Formula, Space group, System, Method, Remark, Result, measured
IrPTe, Pbca, small electron polaron, r²SCAN, no self-trapped carrier was found, trapping energy 0.00 eV, -
calcium tin arsenide Ca₅Sn₂As₆, Pbam, antimony substituting for tin, r2SCAN+rVV10 with HSE06 band edges, -, zero phonon line (hole capture at charge 0) 0.50 eV; relaxation energy (hole capture at charge 0) 0.23 eV; mean phonon energy (hole capture at charge 0) 21 meV; lower bound on the Huang Rhys factor (hole capture at charge 0) 10.8; classical barrier to nonradiative capture (hole capture at charge 0) 0.08 eV; emission peak if radiative (hole capture at charge 0) 0.27 eV, -
B₈O, Cm, -, r²SCAN, -, shear modulus 200 GPa; Young's modulus 458 GPa, -
ytterbium selenide YbSe₂, P4/nmm, -, r²SCAN, -, mean Bader basin volume (Yb) 15.1 Å³; mean Bader basin volume (Se) 26.5 Å³, -
strontium tin oxide (SrSnO₃), P2₁/m, -, r²SCAN, -, nearest neighbours (Sn–O) 1.93 Å; nearest neighbours (Sr–O) 2.45 Å, -
potassium silver selenide KAg₃Se₂, Fd3̄m, -, r²SCAN, -, calculated band gap 1.74 eV, "KAg3Se2 (C2/m): optical gap 1.0 eV (roughly, an indirect gap, at an unstated temperature, by UV–vis spectroscopy)"
Ba₄AlSbO₈, Cmmm, -, r²SCAN, -, elastic constant (C11) 206 GPa; elastic constant (C12) 71.4 GPa; elastic constant (C13) 29.6 GPa; elastic constant (C22) 183 GPa; elastic constant (C23) 69.7 GPa; elastic constant (C33) 205 GPa, -
α-zirconium nitride iodide, Pmmn, -, rev-vdW-DF2, -, density 5.29 g/cm³; energy above competing phases -116 meV/atom, "density 5.31 g/cm³ (FeOCl type, X-ray density, X-ray powder diffraction)"
HfPtAu intermetallic, P4/nmm, -, r²SCAN, -, resistivity times mean free path along worst axis 26.8 ×10⁻¹⁶ Ω m², -
CdInGaSe2Te2, C2, at 4 GPa, r²SCAN, -, static dielectric constant 10.8, -
thallium lead bromide TlPbBr₃, R3c, -, LDA, -, volume 35.5 Å³ per atom, -
SbScF₆, R3̄, -, WC, -, formation energy -3.14 eV per atom, -
Ba₃As₂P, P6̄2m, -, "derived from HSE06, and from the study of doping limits (r2SCAN, against HSE06's band edges)", -, span between the two doping limits 1.46 eV, -
vacancy-ordered double perovskite Cs2TeBr6, Fm-3m, -, DSH, -, calculated widest gap near the Fermi level 3.702 eV; calculated gap between filled and empty levels 3.702 eV, "optical gap 1.9 eV (powder, absorption edge)"
HfMoSb4, Cm, "Bi substituting for Sb (next to 3 Hf and 2 Mo), 1 in 32", rev-vdW-DF2, doubtful: it includes the strain energy of another functional's geometry, substitution energy 0.55 eV, -
α-quartz germanium(IV) oxide, P3₁21, pair made of hafnium substituting for germanium and silicon substituting for germanium, HSE06, -, net spin moment (charge +1) 1 μB; net spin moment (charge 0) 0 μB, -